Formula  Space group  System  Method  Average volume per atom [A^3/atom]  expt.
cubic Zr₃Sc  Pm-3m, #221  -  DFT-PBE  23.2  -
NbWSe3Te  P3m1  +1.5% biaxial strain in the (0001) plane  r2SCAN+rVV10  23.2  -
monoclinic ordered Cd₀.₇₅Hg₀.₂₅S  Cm, #8  -  rev-vdW-DF2  25.8  -
tetragonal Cu₂LuSi₂  I4/mmm, #139  -  DFT-PBEsol  14.8  -
tetragonal CdAu₄  I4/m, #87  -  DFT (r2SCAN)  17.9  -
Sr(SCN)2  C2/m  -  DFT (r2SCAN)  20.1  Sr(SCN)2 (C2/c): volume 19.12 Å³/atom (diffraction)
LaCr2Si2C  P4/mmm  no spin  DFT (r2SCAN)  14.5  -
monoclinic CoUSb₂  C2/m, #12  -  DFT (r2SCAN)  23.0  -
tetragonal Bi₂Lu₂O₅Br₂  P-4m2, #115  -  r2SCANh  18.6  -
rhombohedral Pt₃Mg₂O₈  R-3m, #166  -  DFT (r2SCAN)  11.8  -
LuFe3B2  P6/mmm  no spin  DFT (r2SCAN)  10.5  -
double perovskite YNMO  -  -  r2SCAN+U+rVV10  10.8  -